Crystal  Symmetry  System  Method  Remark  Result  expt.
tetragonal Au2AgIn2Sn  No. 115  -  LDA  -  density of states within about 0.2 eV of the Fermi energy 0.332 states/eV per atom  -
gamma'-molybdenum monocarbide  No. 194  -  SCAN+rVV10  -  volume per atom 10 Å^3/atom  -
R-3c GaF3(10-14) on Amm2 BaTiO3(010)  -  -  r²SCAN+rVV10  -  W_sep 1.98 J m-2; shortest nearest-neighbor distance across the interface 1.80 Å; interfacial dipole 3.00 eV  -
RbCaVF6  Imma  -  r²SCAN+U  -  m*_DOS (electrons) 17 m_0; N_c at 300 K 1.7e+21 per cm³; splitting between the lowest CB and the next like-spin CB 0.00 eV; spin splitting between the conduction band edges 1.23 eV; effective hole mass 7.2 m_0; DOS effective mass m*_DOS (holes) 4.9 m_0  -
orthorhombic La2Cu2O5  No. 55  Co incorporated on the Cu sublattice, substitution level 1/8  r2SCAN  doubtful: the cells may be in different spin or electronic states, so their differences needn't come from the stated change  substitutional energy -1.4 eV  -
orthorhombic Na2PdO2  No. 71  -  r2SCAN  -  sodium electric field gradient (V_zz) -1.97 ×10²¹ V/m²; electric field gradient asymmetry η at the sodium nucleus 0.32; Na quadrupolar coupling magnitude 4.96 MHz; highest pure quadrupole resonance frequency of sodium 2.52 MHz; oxygen electric field gradient (V_zz) -8.99 ×10²¹ V/m²; electric field gradient asymmetry η at the oxygen nucleus 0.42  -
CuP2  P21/c  -  r²SCAN + spin-orbit coupling  The undoped crystal's own electrons and holes change the coefficient by 10 μV/K or more up to 10¹⁸ per cm³ at 900 K, and the second set's often at heavier doping and lower temperature too. Those values hang on the gap, and on giving electrons and holes the same relaxation time. r2SCAN usually makes a gap too narrow. HSE06 gives these bands a gap of 1.52 eV  600 K thermoelectric power (TEP) without doping 162 μV/K; 900 K thermoelectric power (TEP) without doping 110 μV/K  -
monoclinic SrTa2V2O11  No. 8  negative charge carriers (e⁻)  r²SCAN + spin-orbit coupling  -  highest power factor normalised by the relaxation time at 300 K 4.3 ×10¹⁰ W/(m K² s); highest power factor normalised by the relaxation time at 600 K 11 ×10¹⁰ W/(m K² s); highest power factor normalised by the relaxation time at 900 K 18 ×10¹⁰ W/(m K² s)  -
trigonal ZrMoSe3Te  No. 156  under +3% shear between [1-100] and [0001]  LDA  -  computed E_g 0.0 eV  -
GaN/amorphous Y0.6Al0.4O1.5 interface  -  -  r²SCAN with hybrid band edges  a learned potential made the glass; this method failed a lab check: barrier for electrons  ΔE_c (Y0.6Al0.4O1.5 relative to GaN) 1.86 eV  -
C54 RuAl2  -  (0 0 1) facet, slab thickness = 11.0 Å  HSE12s  -  computed E_g 0.0 eV  bulk RuAl2 (Fddd): band gap = 0.3 eV (polycrystal, 95% dense, Arrhenius fit of resistivity above 500 K)
orthorhombic VNi2P3  No. 26  -  r2SCAN  -  second-highest principal plasma energy divided by the highest 0.96; flat-surface absorptance averaged over the solar spectrum 47 %; visible light transmission (VLT) at 10 nm film thickness 25 %; plasmonic figure of merit −ε′/ε″ at 633 nm 0.00; spectral reflectance at 633 nm 49 %; polarization contrast in reflectance at 633 nm 3 points  -
hexagonal SrAgP  No. 194  (10-11) facet, top layer a half-occupied layer of Sr, then Ag  r2SCAN  -  outward relaxation of surface Sr atoms relative to the slab center -0.40 Å  -
tetragonal Sc2Ni2Rh4C  No. 139  -  r2SCAN  -  Ni quadrupolar coupling magnitude 9.89 MHz; highest pure quadrupole resonance frequency of nickel 4.95 MHz; rhodium electric field gradient (V_zz) -4.01 ×10²¹ V/m²; electric field gradient asymmetry η at the rhodium nucleus 0.69; carbon electric field gradient (V_zz) 0.13 ×10²¹ V/m²; electric field gradient asymmetry η at the carbon nucleus 0.00  -
KTm2Cu3Se5  Cmcm  Cu and Tm on each other's sites, charge: 0  r2SCAN  ends as another defect, in which an exchanged atom lies far from the site that it was given  ΔE for site exchange of a nearby atom pair 1.67 eV  -
cubic Co7NiSi16  No. 225  -  r2SCAN  -  plasma frequency 5.73 eV; root-mean-square Fermi velocity 7.56 ×10⁵ m/s; bulk resistivity × electron mean free path 11.8 ×10⁻¹⁶ Ω m²  -